Simulation summary

compound	symmetry	case	functional	mean atomic volume [A^3/atom]	measured
orthorhombic KF	Cmcm	spin-paired calculation	DFT (r2SCAN)	17.4	KF (Fm-3m): volume = 19.11 Å³/atom (diffraction)
trigonal Hf3Ti2SSe9	P3m1	-	r²SCAN+rVV10	23.7	-
TiCuZnAl	Pmmm	-	DFT (r2SCAN)	14.2	-
hexagonal Rb2CdZnP2	P-6m2	-	DFT (r2SCAN)	28.3	-
Nd2LuGa5O12	I41/acd	-	DFT (r2SCAN)	12.0	-
orthorhombic CsTl2Br4	Cmcm	-	r²SCAN+rVV10	36.2	-
Ba3BiFe2O9	P-3m1	-	r²SCAN+U	13.5	-
trigonal PdAu3Ga6	P3m1	-	DFT (PBEsol)	18.2	-
monoclinic Mo3Cu	P2/m	-	EAM (force field)	15.2	-
tetragonal CaLa2S4	I-42d	-	DFT (r2SCAN)	23.6	-
orthorhombic LaYAuGe	Amm2	-	DFT (PBEsol)	25.0	-
tetragonal MgBeSn2P4	I-4	-	DFT (PBEsol)	22.0	-
monoclinic TaWPtS6	Cm	-	r²SCAN+D3(BJ)	19.1	-
monoclinic InGaSTe2	Cc	-	PET-OMat-S (machine-learned potential)	33.0	-
rhombohedral Zn2InMoO5	R3m	-	r²SCAN+U	12.7	-
ScAgS2	P3m1	-	DFT (r2SCAN)	20.9	-